Task: estimate the r2SCAN result for Sr2AlGe (P2_1/m).
Answer: Vzz(Al) 0.81 ×10²¹ V/m², asymmetry parameter of the electric field gradient at Al 0.43, abs(CQ) for Al 2.89 MHz, frequency of the uppermost Al NQR line 0.837 MHz, Vzz(Ge) 0.70 ×10²¹ V/m² and asymmetry parameter of the electric field gradient at Ge 0.98

Task: estimate the LDA result for Zn3P2S8 (P-4n2).
Answer: V/N 19.9 Å³ per atom
Experimentally, it has a volume of 21.31 Å³/atom (diffraction).

Q: What does r²SCAN+rVV10 give for Mo3Te4S2 (P3m1)?
A: The computed band-gap energy is 0.00 eV.

Q: What does r²SCAN+rVV10 give for C12H18Cd3N12O2S4 (P-1)?
A: The second-order elastic constant C24 is 3.7 GPa, the second-order elastic constant C25 is -2.5 GPa, the second-order elastic constant C26 is -6.2 GPa, the second-order elastic constant C34 is -6.8 GPa, the second-order elastic constant C35 is 0.1 GPa and the second-order elastic constant C36 is 0.9 GPa.

Task: estimate the r²SCAN+rVV10 result for Pm-3m YPd3(111) on P63/mmc MoSe2(0001) (remark: this method failed a lab check: work of separation).
Answer: work of separation 1.28 J m-2

Task: estimate the r²SCAN+U result for Cs2NaCrF6 (R-3m).
Answer: ratio of bulk modulus to shear modulus 1.96, speed of longitudinal sound waves 3.86 km s⁻¹, shear-wave speed cs 2.13 km s⁻¹, average speed of sound 2.37 km s⁻¹, Debye temperature (ΘD) 275 K and minimum lattice thermal conductivity κ_min 0.68 W/(m·K)

Task: estimate the r2SCAN result for LaPdP (P6_3/mmc).
Answer: plasma frequency along the a axis 2.0 eV and c-axis plasma frequency 0.93 eV

Task: estimate the r2SCAN result for K3Pt2O6 (R-3).
Answer: 3p orbital population per K atom (occupied states) 6.0, centre of gravity of the occupied K 3p states with respect to the Fermi energy -12.88 eV, 5d orbital population per Pt atom (occupied states) 7.5, centre of gravity of the occupied Pt 5d states with respect to the Fermi energy -4.11 eV, 2p orbital population per O atom (occupied states) 4.9 and centre of gravity of the occupied O 2p states with respect to the Fermi energy -3.20 eV

Task: estimate the r²SCAN with HSE06 band edges result for Er on Ge's site in Ge2ON2 (Cmc21) (remark: further charges may be stable).
Answer: full width at half maximum of the emission band at 300 K for electron capture at charge 0 0.58 eV

Q: What does r²SCAN+rVV10 give for BaTeCl6 (C2/m)?
A: The energy separation between the two highest valence bands is 1.03 eV.

Q: What does r2SCAN give for LaCoAsN (P4/nmm)?
A: The ΔEf is -0.95 eV atom⁻¹.

Task: estimate the PBEsol result for a (001)-cut slab of Pd4Au5 (parent-cubic {100} orientation, thickness of about 12 Å, with replacement of the outermost gold by silver).
Answer: work function 4.98 eV

Q: What does HSE06 give for K2NaTa3O9 (P-3m1) (-0.8% (0001) biaxial strain)?
A: The lattice constant a is 5.574 angstrom, the c-axis lattice parameter is 6.925 angstrom, the density ρ is 7.023 g/cm3, the average nearest-neighbour interatomic distance is 2.141 angstrom, the distance from tantalum to the closest atom in its first coordination shell is 1.977 angstrom and the first-shell Ta bond distance (max.) is 1.982 angstrom.

Task: estimate the r²SCAN with HSE06 band edges result for Ag_i in Ag2Ta4O11 (R-3c).
Answer: transition level (+/-) above Ev 3.76 eV and transition level (+/-) below Ec 0.37 eV

Task: estimate the HSE06+D3 result for C7H8S (P2_1) (pressure: 6 GPa).
Answer: lattice constant a 5.208 angstrom, unit cell dimension b 4.520 angstrom, c-axis lattice parameter 10.91 angstrom, density ρ 1.612 g/cm3, average nearest-neighbour interatomic distance 1.133 angstrom and distance from hydrogen to the closest atom in its first coordination shell 1.074 angstrom

Q: What does r²SCAN+U give for NaFe2(HPO4)(PO4) (P-1)?
A: The abs(CQ) for H is 0.175 MHz and the frequency of the uppermost H NQR line is 0.138 MHz.